According to r2SCAN, ZnSnAsP (Cc, no. 9) (300 K) has a lattice thermal conductivity along the a axis of 22 W/mK, a phonon thermal conductivity along b of 20 W/mK and a c-axis lattice thermal conductivity of 23 W/mK. In the lab, ZnSnAsP (alloy, I-42d) shows a thermal conductivity of 2.3 W/(m K) (300 K, flash thermal diffusivity).
At the r2SCAN+rVV10 level, MgZnSe₂ (Pna2₁, no. 33) (300 K) shows a lattice thermal conductivity along the a axis of 11 W/mK, a phonon thermal conductivity along b of 11 W/mK and a c-axis lattice thermal conductivity of 12 W/mK.
At the r2SCAN+rVV10 level, GeP2 (Pbam) (at 600 K) shows a lattice heat conductivity of 10 W/mK, an isotope-pure lattice thermal conductivity (LTC) of 11 W/mK, a κL at 100 nm grain size of 7.0 W/mK, a phononic thermal diffusivity of 5.4 mm²/s, a volumetric specific heat at constant volume of 1.88 MJ/(m³ K) and a heat-capacity-weighted anharmonic phonon linewidth as a percentage of frequency of 0.89.
According to r2SCAN+rVV10, CdSnSb₂ (I4̄2d, no. 122) (300 K) has a lattice heat conductivity of 5.3 W/mK, an isotope-pure lattice thermal conductivity (LTC) of 5.3 W/mK, a κL at 100 nm grain size of 2.3 W/mK, a phononic thermal diffusivity of 4.5 mm²/s, a volumetric specific heat at constant volume of 1.17 MJ/(m³ K) and a heat-capacity-weighted anharmonic phonon linewidth as a percentage of frequency of 1.6.
At the r2SCAN+rVV10 level, BaLaAgTe2S (Cmcm) (at 600 K) shows a lattice heat conductivity of 0.98 W/mK, an isotope-pure lattice thermal conductivity (LTC) of 0.98 W/mK, a κL at 100 nm grain size of 0.81 W/mK, a phononic thermal diffusivity of 0.73 mm²/s, a volumetric specific heat at constant volume of 1.34 MJ/(m³ K) and a heat-capacity-weighted anharmonic phonon linewidth as a percentage of frequency of 6.1.
According to r2SCAN+rVV10, Ba2LaMnSe5 (Cmc21) (at 300 K) has a lattice thermal conductivity along the a axis of 2.0 W/mK, a phonon thermal conductivity along b of 0.50 W/mK and a c-axis lattice thermal conductivity of 0.72 W/mK.
At the r2SCAN level, Sc2SiO5 (I41/amd) (at 300 K) shows a lattice heat conductivity of 9.7 W/mK, an isotope-pure lattice thermal conductivity (LTC) of 9.8 W/mK, a κL at 100 nm grain size of 7.2 W/mK, a phononic thermal diffusivity of 4.1 mm²/s, a volumetric specific heat at constant volume of 2.35 MJ/(m³ K) and a heat-capacity-weighted anharmonic phonon linewidth as a percentage of frequency of 2.1. Experimentally, Sc2SiO5 (monoclinic C2/c) has a thermal conductivity of 7.5 W/(m K) (single crystal, 303 K, undoped).
At the r2SCAN level, MgIn2S4 (Fd-3m) (at 600 K) shows a lattice heat conductivity of 3.2 W/mK, an isotope-pure lattice thermal conductivity (LTC) of 3.2 W/mK, a κL at 100 nm grain size of 1.9 W/mK, a phononic thermal diffusivity of 1.8 mm²/s, a volumetric specific heat at constant volume of 1.80 MJ/(m³ K) and a heat-capacity-weighted anharmonic phonon linewidth as a percentage of frequency of 4.6.
According to r2SCAN+U, CsCrP₂O₇ (P2₁/c, no. 14) (300 K) has a lattice heat conductivity of 1.7 W/mK, an isotope-pure lattice thermal conductivity (LTC) of 1.7 W/mK, a κL at 100 nm grain size of 1.4 W/mK, a phononic thermal diffusivity of 0.85 mm²/s, a volumetric specific heat at constant volume of 1.96 MJ/(m³ K) and a heat-capacity-weighted anharmonic phonon linewidth as a percentage of frequency of 2.1.
According to r2SCAN+rVV10, defect chalcopyrite CdGa₂Se₄ (600 K) has a lattice heat conductivity of 2.2 W/mK, an isotope-pure lattice thermal conductivity (LTC) of 2.2 W/mK, a κL at 100 nm grain size of 1.5 W/mK, a phononic thermal diffusivity of 1.4 mm²/s, a volumetric specific heat at constant volume of 1.60 MJ/(m³ K) and a heat-capacity-weighted anharmonic phonon linewidth as a percentage of frequency of 2.3.
At the r2SCAN+rVV10 level, Ba₂VSe₄ (P2₁/m, no. 11) (300 K) shows a lattice heat conductivity of 1.0 W/mK, an isotope-pure lattice thermal conductivity (LTC) of 1.0 W/mK, a κL at 100 nm grain size of 0.85 W/mK, a phononic thermal diffusivity of 0.76 mm²/s, a volumetric specific heat at constant volume of 1.32 MJ/(m³ K) and a heat-capacity-weighted anharmonic phonon linewidth as a percentage of frequency of 2.3.
At the r2SCAN level, Ca₃GaAs₃ (Pnma, no. 62) (600 K) shows a lattice thermal conductivity along the a axis of 0.90 W/mK, a phonon thermal conductivity along b of 1.6 W/mK and a c-axis lattice thermal conductivity of 0.77 W/mK.
At the r2SCAN level, Co₄MnS₈ (C2/m, no. 12) (300 K) (remark: metallic, and in good metals electrons carry most of the heat; the lattice part leaves out scattering by electrons, so may be too high) shows a lattice heat conductivity of 11 W/mK, an isotope-pure lattice thermal conductivity (LTC) of 11 W/mK, a κL at 100 nm grain size of 7.1 W/mK, a phononic thermal diffusivity of 4.5 mm²/s, a volumetric specific heat at constant volume of 2.33 MJ/(m³ K) and a heat-capacity-weighted anharmonic phonon linewidth as a percentage of frequency of 0.80.
According to r2SCAN, spinel CdCr2S4 (Fd-3m) (at 300 K) has a lattice heat conductivity of 13 W/mK, an isotope-pure lattice thermal conductivity (LTC) of 13 W/mK, a κL at 100 nm grain size of 6.3 W/mK, a phononic thermal diffusivity of 6.9 mm²/s, a volumetric specific heat at constant volume of 1.89 MJ/(m³ K) and a heat-capacity-weighted anharmonic phonon linewidth as a percentage of frequency of 0.59.
At the r2SCAN+rVV10 level, MgAl₂TeSe₃ (P1, no. 1) (600 K) shows a lattice thermal conductivity along the a axis of 3.0 W/mK, a phonon thermal conductivity along b of 3.1 W/mK and a c-axis lattice thermal conductivity of 4.0 W/mK.
At the r2SCAN level, Mg3P2 (P42/nmc) (at 300 K) shows a lattice thermal conductivity along the a axis of 5.0 W/mK, a phonon thermal conductivity along b of 5.0 W/mK and a c-axis lattice thermal conductivity of 4.7 W/mK.
At the r2SCAN+U level, MgNiGe₂O₆ (C2/c, no. 15) (300 K) shows a lattice thermal conductivity along the a axis of 7.2 W/mK, a phonon thermal conductivity along b of 5.8 W/mK and a c-axis lattice thermal conductivity of 9.7 W/mK.
According to r2SCAN, La2HfSe5 (Pnma) (at 300 K) has a lattice thermal conductivity along the a axis of 1.0 W/mK, a phonon thermal conductivity along b of 1.7 W/mK and a c-axis lattice thermal conductivity of 1.4 W/mK.
At the r2SCAN level, Co2Al5 (P63/mmc) (at 300 K) (remark: metallic, and in good metals electrons carry most of the heat; the lattice part leaves out scattering by electrons, so may be too high) shows a lattice heat conductivity of 7.6 W/mK, an isotope-pure lattice thermal conductivity (LTC) of 7.6 W/mK, a κL at 100 nm grain size of 5.4 W/mK, a phononic thermal diffusivity of 2.8 mm²/s, a volumetric specific heat at constant volume of 2.66 MJ/(m³ K) and a heat-capacity-weighted anharmonic phonon linewidth as a percentage of frequency of 0.85.
According to r2SCAN, LaScS3 (Pnma) (at 600 K) has a lattice heat conductivity of 1.3 W/mK, an isotope-pure lattice thermal conductivity (LTC) of 1.4 W/mK, a κL at 100 nm grain size of 1.2 W/mK, a phononic thermal diffusivity of 0.76 mm²/s, a volumetric specific heat at constant volume of 1.77 MJ/(m³ K) and a heat-capacity-weighted anharmonic phonon linewidth as a percentage of frequency of 4.8.
At the r2SCAN level, Li₄OsH₆ (R3̄c, no. 167) (300 K) shows a lattice heat conductivity of 4.2 W/mK, an isotope-pure lattice thermal conductivity (LTC) of 4.3 W/mK, a κL at 100 nm grain size of 3.5 W/mK and a volumetric specific heat at constant volume of 2.54 MJ/(m³ K).
According to r2SCAN, ZnBeSe₂ (Cm, no. 8) (300 K) has a lattice thermal conductivity along the a axis of 15 W/mK, a phonon thermal conductivity along b of 19 W/mK and a c-axis lattice thermal conductivity of 15 W/mK.
According to r2SCAN+rVV10, delta-GaSe (P6₃mc, no. 186) (300 K) has a lattice thermal conductivity along the a axis of 25 W/mK, a phonon thermal conductivity along b of 25 W/mK and a c-axis lattice thermal conductivity of 1.2 W/mK. Measurements on GaSe (P-6m2) find a thermal conductivity of 2 W/(m K) (single crystal, along c, 300 K, read from curves of Guseinov & Rasulov 1966). Measurements on GaSe (phase not stated) find a thermal conductivity of 9 W/(m K) (in the basal plane).
According to r2SCAN+rVV10, WMoSe3S (P-6m2) (at 300 K) has a lattice thermal conductivity along the a axis of 68 W/mK, a phonon thermal conductivity along b of 68 W/mK and a c-axis lattice thermal conductivity of 1.6 W/mK.
At the r2SCAN+U level, MgMn(SeO₄)₂ (I4̄m2, no. 119) (300 K) shows a lattice thermal conductivity along the a axis of 2.1 W/mK, a phonon thermal conductivity along b of 2.1 W/mK and a c-axis lattice thermal conductivity of 1.9 W/mK.
According to r2SCAN, perovskite RbCuF₃ (I4/mcm, no. 140) (300 K) has a lattice heat conductivity of 2.3 W/mK, an isotope-pure lattice thermal conductivity (LTC) of 2.3 W/mK, a κL at 100 nm grain size of 2.0 W/mK, a phononic thermal diffusivity of 0.89 mm²/s, a volumetric specific heat at constant volume of 2.61 MJ/(m³ K) and a heat-capacity-weighted anharmonic phonon linewidth as a percentage of frequency of 4.0.
According to r2SCAN, BaPr₂CuO₅ (P4/mbm, no. 127) (300 K) has a lattice heat conductivity of 3.5 W/mK, an isotope-pure lattice thermal conductivity (LTC) of 3.5 W/mK, a κL at 100 nm grain size of 2.8 W/mK, a phononic thermal diffusivity of 1.5 mm²/s, a volumetric specific heat at constant volume of 2.37 MJ/(m³ K) and a heat-capacity-weighted anharmonic phonon linewidth as a percentage of frequency of 2.7.
According to r2SCAN, GaSi₃C₃N (Pm, no. 6) (300 K) has a lattice heat conductivity of 160 W/mK, an isotope-pure lattice thermal conductivity (LTC) of 170 W/mK, a κL at 100 nm grain size of 39 W/mK, a phononic thermal diffusivity of 69 mm²/s, a volumetric specific heat at constant volume of 2.27 MJ/(m³ K) and a heat-capacity-weighted anharmonic phonon linewidth as a percentage of frequency of 0.22.
According to r2SCAN+rVV10, NiPdS₄ (C2/c, no. 15) (600 K) has a lattice thermal conductivity along the a axis of 4.0 W/mK, a phonon thermal conductivity along b of 0.55 W/mK and a c-axis lattice thermal conductivity of 3.5 W/mK.
According to r2SCAN, LaBiSnO₆ (P3̄1c, no. 163) (300 K) has a lattice thermal conductivity along the a axis of 6.8 W/mK, a phonon thermal conductivity along b of 6.8 W/mK and a c-axis lattice thermal conductivity of 5.0 W/mK.
According to r2SCAN, LaInPO (R3̄m, no. 166) (600 K) has a lattice heat conductivity of 4.2 W/mK, an isotope-pure lattice thermal conductivity (LTC) of 4.2 W/mK, a κL at 100 nm grain size of 2.7 W/mK, a phononic thermal diffusivity of 2.3 mm²/s, a volumetric specific heat at constant volume of 1.83 MJ/(m³ K) and a heat-capacity-weighted anharmonic phonon linewidth as a percentage of frequency of 3.7.
At the r2SCAN level, BaVO₂(AsO₄) (P2₁/c, no. 14) (600 K) shows a lattice heat conductivity of 1.1 W/mK, an isotope-pure lattice thermal conductivity (LTC) of 1.1 W/mK, a κL at 100 nm grain size of 1.0 W/mK, a phononic thermal diffusivity of 0.41 mm²/s, a volumetric specific heat at constant volume of 2.58 MJ/(m³ K) and a heat-capacity-weighted anharmonic phonon linewidth as a percentage of frequency of 6.4.